When tetragonal Sr5Au3 in I4/mcm is calculated with r²SCAN, the CIE 1976 lightness is 87, the a* (CIELAB colour) is -2, the CIELAB b* is 3 and the metric chroma C*_ab is 3.
When Ti4PtS10 in C2/m is calculated with GW (G₀W₀@r²SCAN), the computed electronic band gap is 0.94 eV.
We ran r²SCAN on chalcopyrite MgGeP2 and found that its Frohlich coupling strength for holes is 0.268, its stabilisation energy of the hole polaron is 13 meV, its h⁺ polaron eff. mass is 0.38 m0 and its average longitudinal optical (LO) phonon energy is 49 meV.
When hexagonal LaPd2In(0001) in P6_3/mmc is calculated with r²SCAN, the γ_surf is 1.09 J m-2.
We ran r²SCAN+rVV10 on 1L WSSe (Se side down) in contact with Y(0001) and found that its ideal work of separation (unrelaxed) is 1.310 J m-2, its interfacial spacing is 2.542 Å, its contact work function is 3.333 eV and its shift of the vacuum level caused by the 2D overlayer is 1.312 eV.
When a bilayer with PtSe2 on top of MoTeSe is calculated with r²SCAN+rVV10 with HSE06 band edges (remark: this method failed a lab check: barrier for holes), the hole barrier from MoTeSe into PtSe2 is 0.0718 eV.
When trigonal Cu2ScAlO4 in P-3m1 is calculated with r²SCAN, the root-mean-square displacement of Cu along one axis at 0 K is 0.049 Å, the root-mean-square displacement of Sc along one axis at 0 K is 0.042 Å, the root-mean-square displacement of Al along one axis at 0 K is 0.045 Å and the root-mean-square displacement of O along one axis at 0 K is 0.051 Å.
We ran r²SCAN on rhombohedral Li2CN2 in R-3m and found that its V/N is 10.5 Å^3/atom. In the lab, Li2CN2 (I4/mmm) shows a volume of 11.78 Å³/atom (diffraction).
We ran r²SCAN+rVV10 on tetragonal Rb2NbSBr5 in I4mm and found that its formation enthalpy is -1.50 eV per atom.
We ran r²SCAN+rVV10 on Sr2InBiAs in P21/m and found that its D(E_F) with spin-orbit interaction is 0.18 per eV per atom.
When monoclinic Ag2HgSnSTe3 in Cc is calculated with GGA-PBEsol, the V/N is 30.4 Å^3/atom.
When Te vacancy in SbAsTeSe2 in R3m (in the growth that favours it most) is calculated with r²SCAN+rVV10 with HSE06 band edges (remark: further charges may be stable), the ΔH_f (E_F = E_VBM + E_g/2) is 1.19 eV.